Calculated properties

Crystal  Symmetry  System  Method  Remark  Result  experiment
Rh3NdSi2  Imma  -  DFT (r2SCAN)  -  density of electronic states at ε_F 0.16 per eV per atom  -
FeNi2  C2/m  -  DFT (r2SCAN)  -  heat of formation -0.06 eV atom⁻¹  -
amorphous Ge33Se37S30  -  -  r²SCAN+rVV10  a learned potential made the glass  mass density ρ_m 3.52 g cm⁻³  -
ordered Mg0.5Zn0.5O  Pna21  electron carriers  HSE06+SOC  -  absolute Seebeck coefficient S(T = 600 K) at doping level N = 1e+18 cm⁻³ -440 μV K⁻¹; absolute Seebeck coefficient S(T = 600 K) at doping level N = 1e+19 cm⁻³ -247 μV K⁻¹; absolute Seebeck coefficient S(T = 600 K) at doping level N = 1e+20 cm⁻³ -89 μV K⁻¹  -
zinc-blende BP  F-43m  B 1s core level  hybrid DFT (HSE06)  -  VBM-referenced binding energy (BE) 187.48 eV  -
Mg2NbRh2  Cmmm  -  DFT (r2SCAN)  -  heat of formation -0.41 eV atom⁻¹  -
Pt2MoCrTi4  P4/mmm  -  PET-OMat-S (machine-learned potential)  -  cell volume per atom 15.3 Å³/atom  -
double perovskite RuTmSr2O6  -  -  DFT (r2SCAN)  -  C11 248 GPa; C12 131 GPa; C13 99.0 GPa; C22 249 GPa; C23 81.3 GPa; C33 294 GPa  -
ordered Sb2Te0.5S2.5  Pmn21  -  r²SCAN+D4  -  theoretical bandgap 1.33 eV  -
Co2Na5S4Br  I4mm  -  DFT (r2SCAN)  -  effective mass of holes in the a–b plane 18 m0; hole eff. mass (c direction) 0.94 m0  -
Ag3Y2HoS6  C2/m  -  r²SCAN+rVV10  -  cell volume per atom 21.0 Å³/atom  -
tetragonal indium(101)/cubic PrMg(100) interface  -  -  r²SCAN+rVV10  -  work of separation 2.01 J/m^2; shortest interatomic distance across the interface 3.21 Å; work function difference (In minus PrMg) 1.48 eV  -
Ba6As2NSe  P21/c  -  r²SCAN+rVV10  -  5d-projected local density of states at the Fermi level per eV per barium atom 0.30; 4s-projected local density of states at the Fermi level per eV per arsenic atom 0.013; 4p-projected local density of states at the Fermi level per eV per arsenic atom 0.087; 2p-projected local density of states at the Fermi level per eV per nitrogen atom 0.043; 4p-projected local density of states at the Fermi level per eV per selenium atom 0.043  -
β-TeO3  -  under 2 GPa pressure  HSE06+BSE  -  refractive index at λ = 589 nm from the Bethe–Salpeter equation 2.233  -
LaNiGe3  Cmmm  (011) surface, no spin  DFT (r2SCAN)  -  surface energy σ 1.13 J/m^2  -
Hf4S4Se3Te  P3m1  Cl substituting for S (site 1 of 4), 1 of 12 replaced  HSE06+D3(BJ)  -  energy of substitution 0.39 eV  -
Sn3Pd12Fe  P4/mmm  -  DFT (r2SCAN)  -  average atomic basin volume of iron from Bader analysis 11.0 Å^3; average atomic basin volume of palladium from Bader analysis 16.1 Å^3; average atomic basin volume of tin from Bader analysis 15.5 Å^3  -
MnPdCuAu  I-4m2  -  DFT (r2SCAN)  -  cell volume per atom 14.6 Å³/atom  -
Pb5GeO8  P-1  -  rev-vdW-DF2  doubtful  CBM effective mass 1.48 m0  -
MoWNbSe6  P3m1  -  PBEsol+DMFT  -  max. long-lived d moment (PM state) 0.232 μB; max. instantaneous d moment 1.765 μB; mass enhancement factor 1.131  -
In4Mg  I4/m  -  DFT (r2SCAN)  -  modulus of rigidity (G) 5.6 GPa; Young's modulus (Y) 16.1 GPa; lateral contraction ratio ν 0.44; crystallographic density D_x 6.48 g cm⁻³; bulk modulus 44.0 GPa; Ranganathan–Ostoja-Starzewski anisotropy index 1.3  -
full-Heusler AlFeCo2  -  -  hybrid DFT (HSE06)  -  magnetization M 1.25 Bohr magnetons per atom  saturation moment per atom = 1.35 μB (polycrystal, 4.2 K, SQUID magnetometry)
Y2Ag  Cmcm  -  DFT (r2SCAN)  -  minimum yttrium–silver bond distance d_min 3.04 Å  -
AgSrBa2  P4mm  -  DFT-PBEsol  -  θ_D from the mean sound velocity 136.6 K  -
Na2O2  P-62m  -  DFT (r2SCAN)  -  peak electromechanical coupling k² of the shear thickness mode 1.9 %; maximum effective transverse piezoelectric stress constant of a clamped thin film 0.23 C m⁻²; largest energy harvesting figure of merit e_31,f²/ε 1.2 GPa  -
In2Pt3PdTe6  P-3m1  -  r²SCAN+rVV10  -  modulus of rigidity (G) 28.0 GPa; Young's modulus (Y) 72.7 GPa; lateral contraction ratio ν 0.30; crystallographic density D_x 9.50 g cm⁻³; bulk modulus 58.9 GPa; Ranganathan–Ostoja-Starzewski anisotropy index 1.5  -
berlinite (AlPO4)  P3121  at 600 K  DFT (r2SCAN)  -  third-order force as a percentage of the second-order force for classical thermal displacements 18  -
TiFr2S3  Cmcm  -  hybrid DFT (HSE06)  -  theoretical bandgap 2.28 eV  -
Na2CsPS4  I-42m  -  r²SCAN+rVV10 shifted to the HSE06 gap  -  threshold energy for direct absorption of 1 per micrometer 4.42 eV; theoretical absorption onset energy minus bandgap 0.63 eV; threshold energy for direct absorption of 10 per micrometer 5.30 eV; α_direct at λ = 589 nm 0.00 per μm; maximum theoretical PV efficiency for a 0.5-micrometer-thick absorber (direct absorption only) 0.0 %  -
suredaite (SnPbS3)  -  -  HSE06+SOC  -  S_undoped(900 K) -128 μV K⁻¹  -
Cd2PbS3  Imm2  -  AM05  -  ⟨ε_∞⟩ 6.334; directionally averaged long-wavelength refractive index 2.517  -
BaB2Se6  Cmce  hole carriers  r²SCAN+SOC  -  absolute Seebeck coefficient S(T = 900 K) at doping level N = 1e+18 cm⁻³ 658 μV K⁻¹; absolute Seebeck coefficient S(T = 900 K) at doping level N = 1e+19 cm⁻³ 460 μV K⁻¹; absolute Seebeck coefficient S(T = 900 K) at doping level N = 1e+20 cm⁻³ 270 μV K⁻¹; absolute Seebeck coefficient S(T = 900 K) at doping level N = 1e+21 cm⁻³ 112 μV K⁻¹  -